[DFT (r2SCAN)] ordered In0.5Ga0.5P in Cmmm, under an applied pressure of 3 GPa (remark: without LO-TO splitting): highest-frequency Γ mode without LO–TO splitting = 399 cm^-1 [measured: In0.5Ga0.5P (alloy, F-43m) at ambient pressure: highest zone-centre phonon = 372 cm⁻¹ (infrared transmission)]
[MACE-MPA-0 (machine-learned potential)] PbLaZnNbO6 in R3 (remark: without LO-TO splitting): highest-frequency Γ mode without LO–TO splitting = 711 cm^-1
[DFT (PBEsol)] NbAuAl2 in P4/mmm (remark: without LO-TO splitting): highest-frequency Γ mode without LO–TO splitting = 328 cm^-1
[r²SCAN+rVV10] Cs3Er2I9 in P63/mmc (remark: without LO-TO splitting): highest-frequency Γ mode without LO–TO splitting = 167 cm^-1
[DFT (r2SCAN)] BaTiIrO6 in P312 (remark: without LO-TO splitting): highest-frequency Γ mode without LO–TO splitting = 714 cm^-1
[hybrid DFT (HSE06)] ordered Cd0.75Zn0.25S0.75Te0.25 in Pm, under biaxial strain of +1% in the (010) plane, other dimensions fixed (remark: without LO-TO splitting): highest-frequency Γ mode without LO–TO splitting = 285 cm^-1
[PET-OMAD-S (machine-learned potential)] Sc2S2Se in Immm (remark: without LO-TO splitting): highest-frequency Γ mode without LO–TO splitting = 319 cm^-1
[MACE-MPA-0 (machine-learned potential)] CuSbTe in Pnma (remark: without LO-TO splitting): highest-frequency Γ mode without LO–TO splitting = 170 cm^-1
[DFT (r2SCAN)] α-Na2PtO3 in C2/c (remark: without LO-TO splitting): highest-frequency Γ mode without LO–TO splitting = 589 cm^-1
[DFT (PBEsol)] two-layer pseudowollastonite (CaSiO3) in C2/c, under biaxial strain of +2% in the (001) plane, other dimensions fixed (remark: without LO-TO splitting): highest-frequency Γ mode without LO–TO splitting = 1123 cm^-1
[r²SCAN+rVV10] CsRbVS3 in C2/m (remark: without LO-TO splitting): highest-frequency Γ mode without LO–TO splitting = 497 cm^-1
[r²SCAN+rVV10] SnHPO3 in Cc (remark: without LO-TO splitting): highest-frequency Γ mode without LO–TO splitting = 2451 cm^-1
[DFT (r2SCAN)] Sr2CAs2ClBr in Cm, [010] axis strained uniaxially by -1% (remark: without LO-TO splitting): highest-frequency Γ mode without LO–TO splitting = 1121 cm^-1
[DFT (PBEsol)] ordered MgS0.5Te0.5 in P3m1, biaxially strained by +2.25% in the (0001) plane (remark: without LO-TO splitting): highest-frequency Γ mode without LO–TO splitting = 338 cm^-1
[DFT (r2SCAN)] MgCd2S3 in P-3m1, biaxially strained by +3% in the (0001) plane (remark: without LO-TO splitting): highest-frequency Γ mode without LO–TO splitting = 303 cm^-1
[hybrid DFT (HSE06)] AuCoP in F-43m (remark: without LO-TO splitting): highest-frequency Γ mode without LO–TO splitting = 225 cm^-1
[DFT (r2SCAN)] La3SbBiAs in C2/c, under an applied pressure of 2 GPa (remark: without LO-TO splitting): highest-frequency Γ mode without LO–TO splitting = 155 cm^-1
[DFT (r2SCAN)] Ga4Al3P3Sb4 in R3m (remark: without LO-TO splitting): highest-frequency Γ mode without LO–TO splitting = 434 cm^-1
[r²SCAN+rVV10] Ba6Zn6ZrS14 in I4/mcm (remark: without LO-TO splitting): highest-frequency Γ mode without LO–TO splitting = 450 cm^-1
[SevenNet-0 (machine-learned potential)] Cr3Al in Fm-3m (remark: without LO-TO splitting): highest-frequency Γ mode without LO–TO splitting = 324 cm^-1
[rVV10] Te2O3F2 in P-1, under biaxial strain of +2% in the (001) plane, other dimensions fixed (remark: without LO-TO splitting): highest-frequency Γ mode without LO–TO splitting = 665 cm^-1
[PET-OMat-S (machine-learned potential)] Ba4MgTe5 in R-3m (remark: without LO-TO splitting): highest-frequency Γ mode without LO–TO splitting = 191 cm^-1
[DFT (PBEsol)] c-BP, +4.5% shear, axes [001] and [110] (remark: without LO-TO splitting): highest-frequency Γ mode without LO–TO splitting = 833 cm^-1 [measured: unstrained BP (zinc blende, F-43m): highest zone-centre phonon = 794 cm⁻¹ (300 K, Raman scattering)]
[PET-OMat-S (machine-learned potential)] TiTaV2C4 in C2/m (remark: without LO-TO splitting): highest-frequency Γ mode without LO–TO splitting = 706 cm^-1
[MACE-MPA-0 (machine-learned potential)] LiSb3O4Cl2 in Amm2, biaxially strained by +2% in the (100) plane (remark: without LO-TO splitting): highest-frequency Γ mode without LO–TO splitting = 550 cm^-1
[r²SCAN+U] MgInCrO4 in P4122 (remark: without LO-TO splitting): highest-frequency Γ mode without LO–TO splitting = 636 cm^-1
[DFT (r2SCAN)] HfCr2 in Fd-3m (remark: without LO-TO splitting): highest-frequency Γ mode without LO–TO splitting = 332 cm^-1
[PET-OMat-S (machine-learned potential)] NaGaO2 in R-3m, biaxially strained by +1% in the (0001) plane (remark: without LO-TO splitting): highest-frequency Γ mode without LO–TO splitting = 528 cm^-1
[DFT (PBEsol)] TaNiSi in F-43m (remark: without LO-TO splitting): highest-frequency Γ mode without LO–TO splitting = 309 cm^-1
[DFT (PBEsol)] Sc2Ni2Ge in Immm, biaxially strained by +3% in the (010) plane (remark: without LO-TO splitting): highest-frequency Γ mode without LO–TO splitting = 276 cm^-1
[r²SCAN+U] perovskite RbCoF3 (remark: without LO-TO splitting): highest-frequency Γ mode without LO–TO splitting = 391 cm^-1 [measured: highest zone-centre phonon = 372.6 cm⁻¹ (infrared reflectivity fit)]
[DFT (r2SCAN)] Co2FePd in P4/nmm (remark: without LO-TO splitting): highest-frequency Γ mode without LO–TO splitting = 291 cm^-1